DFT results

* orthorhombic Sr2MgSe3 (space group Pnma): r²SCAN+rVV10 theoretical E_gap 2.6 eV
* tetragonal NaPoSe2 (space group I41/amd): HSE06 theoretical E_gap 0.0 eV
* Pd2Zn3 (space group R-3m): HSE06 theoretical E_gap 0.0 eV
* tetragonal CaAgSe2 (space group P4/mmm): r2SCAN theoretical E_gap 0.0 eV
* triclinic Cs4MgSe3 (space group P-1): HSE06 theoretical E_gap 3.1 eV
* Sn3S4Te2 (space group P3m1), +1% biaxial strain in the (0001) plane: r²SCAN+D3(BJ) theoretical E_gap 0.0 eV
* monoclinic LiNb3O8 (space group Cm): r2SCAN theoretical E_gap 2.8 eV; vs measured: LiNb3O8 (P21/c): band gap 3.71 eV (powder, diffuse reflectance)
* tetragonal Mg2PdBi (space group P4/mmm): r²SCAN+SOC theoretical E_gap 0.0 eV
* trigonal Mg3HgZn4Se8 (space group P3m1), biaxial ε∥ = -3%, (0001) plane: BEEF-vdW theoretical E_gap 0.5 eV
* rhombohedral MgWO3(TeO3) (space group R3): HSE06 theoretical E_gap 4.4 eV
* tetragonal Ti3Au2In (space group P4/mmm): PBEsol+DMFT theoretical E_gap 0.0 eV
* InGeF3 (space group P21/m): HSE06 theoretical E_gap 3.5 eV